Simulation summary

Formula; Symmetry; System; Theory; Remark; Result; experimental value
Y6O8(O2); C2/m; -; PET-MAD, harmonic, at constant volume, on a structure that the potential relaxed and DFT didn't; -; harmonic heat capacity at 298 K by a learned potential 320 J/(mol K); -
PdFe2Sc8; C2/m, No. 12; -; r²SCAN; -; "energy above hull 156 meV/atom; cohesive energy 4.22 eV/atom; states at Fermi level 0.68 per eV per atom; unenhanced Sommerfeld coefficient 17.7 mJ/(mol K²); density 4.18 g/cm³"; -
NiCo4V; C2/m, No. 12; -; PBEsol+DMFT; -; electronic heat capacity coefficient γ 62.64 mJ/(mol K²); -
Hf3TiFe8; R3m; +1.5% biaxial strain in the (10-10) plane; PBEsol+DMFT; -; electronic heat capacity coefficient γ 110.28 mJ/(mol K²); -
PuPb2Tl3Te6; C2/m, No. 12; -; r2SCAN+rVV10; -; "energy above hull 47 meV/atom; cohesive energy 3.23 eV/atom; states at Fermi level 0.57 per eV per atom; unenhanced Sommerfeld coefficient 16.2 mJ/(mol K²); density 8.19 g/cm³; formation energy with spin-orbit coupling -0.519 eV/atom"; -
Sn4PdPtBa2; Amm2, No. 38; -; PBEsol+DMFT; -; electronic heat capacity coefficient γ 6.208 mJ/(mol K²); -
OsPbBa2O6; P-1, No. 2; -; r²SCAN; -; "energy above hull 49 meV/atom; cohesive energy 5.21 eV/atom; states at Fermi level 0.37 per eV per atom; unenhanced Sommerfeld coefficient 8.7 mJ/(mol K²); density 8.02 g/cm³; formation energy with spin-orbit coupling -1.983 eV/atom"; -
Ni2La2O3N; Fmmm, No. 69; -; PBEsol+DMFT; -; electronic heat capacity coefficient γ 17.448 mJ/(mol K²); -
NbB4; P63/mmc, No. 194; -; PBEsol; -; "lowest optical phonon at the zone centre (negative if imaginary) 128.5 cm⁻¹; mean linear thermal expansion coefficient at 300 K 4.948 10⁻⁶/K; mean Grüneisen parameter at 300 K 1.259; heat capacity at constant pressure at 300 K 77.70 J/(mol K); entropy at 298.15 K 55.85 J/(mol K)"; -
Ni3Al15Ge4; Im-3m; -; r²SCAN; -; "energy above hull 15 meV/atom; cohesive energy 4.00 eV/atom; states at Fermi level 0.22 per eV per atom; unenhanced Sommerfeld coefficient 11.2 mJ/(mol K²); density 3.94 g/cm³"; -
ZrAg2Cs2Te4; C222, No. 21; -; r2SCAN+rVV10, harmonic; -; "ratio of the lowest phonon gap's upper edge to its lower (1 if there is no gap) by r2SCAN 1.09; zero-point energy by r2SCAN 17.5 meV per atom; vibrational entropy at 298 K by r2SCAN 445.5 J/(mol K)"; -
wurtzite MgS; P63mc, No. 186; initialized in the wurtzite phase; r²SCAN; -; "lowest optical phonon at the zone centre (negative if imaginary) 92.87 cm⁻¹; mean linear thermal expansion coefficient at 300 K 4.869 10⁻⁶/K; mean Grüneisen parameter at 300 K 0.553; heat capacity at constant pressure at 300 K 43.72 J/(mol K); entropy at 298.15 K 50.16 J/(mol K)"; "MgS (Fm-3m): heat capacity 45.6 J/(mol K) (298.15 K, evaluated compilation), standard entropy 12.03 cal/(mol K) (298 K); MgS (cubic, Fm-3m): linear thermal expansion coefficient 14.6 10⁻⁶/K"
NbHfO4; I41md, No. 109; -; r²SCAN; -; "vibrational entropy (50 K) 10.2 J/(mol K); vibrational entropy (100 K) 33.6 J/(mol K); vibrational entropy (200 K) 84.6 J/(mol K); vibrational entropy (298 K) 127.2 J/(mol K); vibrational entropy (600 K) 219.0 J/(mol K); vibrational entropy (1000 K) 292.2 J/(mol K)"; -
Sc5C; R-3m, No. 166; -; r²SCAN; -; "energy above hull 38 meV/atom; cohesive energy 4.88 eV/atom; states at Fermi level 0.72 per eV per atom; unenhanced Sommerfeld coefficient 10.14 mJ/(mol K²); density 3.02 g/cm³"; -
Ag2SbSeS2; Cmc21, No. 36; -; r2SCAN+rVV10; -; "energy above hull 119 meV/atom; cohesive energy 3.09 eV/atom; states at Fermi level 0.40 per eV per atom; unenhanced Sommerfeld coefficient 5.70 mJ/(mol K²); density 5.25 g/cm³; formation energy with spin-orbit coupling -0.086 eV/atom"; -
non-crystalline 31.1In2O3·51.9ZnO·17Ga2O3; -; -; r2SCAN+rVV10; a learned potential made the glass; "vibrational entropy at 300 K 2.67 k_B per atom; zero-point energy 61.3 meV/atom"; -
SrC2-II; C2/c; -; r²SCAN; -; "isochoric heat capacity (50 K) 15.9 J/(mol K); isochoric heat capacity (100 K) 37.5 J/(mol K); isochoric heat capacity (200 K) 56.1 J/(mol K); isochoric heat capacity (298 K) 61.5 J/(mol K); isochoric heat capacity (600 K) 66.9 J/(mol K); isochoric heat capacity (1000 K) 70.5 J/(mol K)"; -
Cu7SrO12; Im-3, No. 204; -; r²SCAN; -; "energy above hull 58 meV/atom; cohesive energy 4.00 eV/atom; states at Fermi level 0.40 per eV per atom; unenhanced Sommerfeld coefficient 19.0 mJ/(mol K²); density 6.29 g/cm³"; -
Fe7Mn; I4/mmm, No. 139; -; r²SCAN; -; "isochoric heat capacity (50 K) 32.8 J/(mol K); isochoric heat capacity (100 K) 105.6 J/(mol K); isochoric heat capacity (200 K) 166.4 J/(mol K); isochoric heat capacity (298 K) 183.2 J/(mol K); isochoric heat capacity (600 K) 195.2 J/(mol K); isochoric heat capacity (1000 K) 198.4 J/(mol K)"; -
PrRbSe2; R-3m, No. 166; -; r2SCAN+rVV10; -; "isochoric heat capacity (50 K) 48.8 J/(mol K); isochoric heat capacity (100 K) 80.4 J/(mol K); isochoric heat capacity (200 K) 94.4 J/(mol K); isochoric heat capacity (298 K) 97.2 J/(mol K); isochoric heat capacity (600 K) 99.2 J/(mol K); isochoric heat capacity (1000 K) 99.6 J/(mol K)"; -
YNbFe2; P4/mmm; -; r²SCAN; -; "energy above hull 199 meV/atom; cohesive energy 4.79 eV/atom; states at Fermi level 0.82 per eV per atom; unenhanced Sommerfeld coefficient 7.76 mJ/(mol K²); density 6.79 g/cm³"; -
Ca7In3O2; Cmmm; -; r²SCAN; -; "energy above hull 0.0 meV/atom; cohesive energy 3.70 eV/atom; states at Fermi level 0.29 per eV per atom; unenhanced Sommerfeld coefficient 8.3 mJ/(mol K²); density 3.86 g/cm³"; -
BeCdSi2As4; I-4; -; PET-OMAD-S (machine-learned potential); -; "lowest optical phonon at the zone centre (negative if imaginary) 71.22 cm⁻¹; mean linear thermal expansion coefficient at 300 K 4.984 10⁻⁶/K; mean Grüneisen parameter at 300 K 0.621; heat capacity at constant pressure at 300 K 174.88 J/(mol K); entropy at 298.15 K 226.80 J/(mol K)"; -
non-crystalline 47.1In2O3-26.5SnO2-19.1ZnO-7.4SiO2 (mol%); -; -; r2SCAN+rVV10; a learned potential made the glass; "vibrational entropy at 300 K 2.59 k_B per atom; zero-point energy 64.0 meV/atom"; -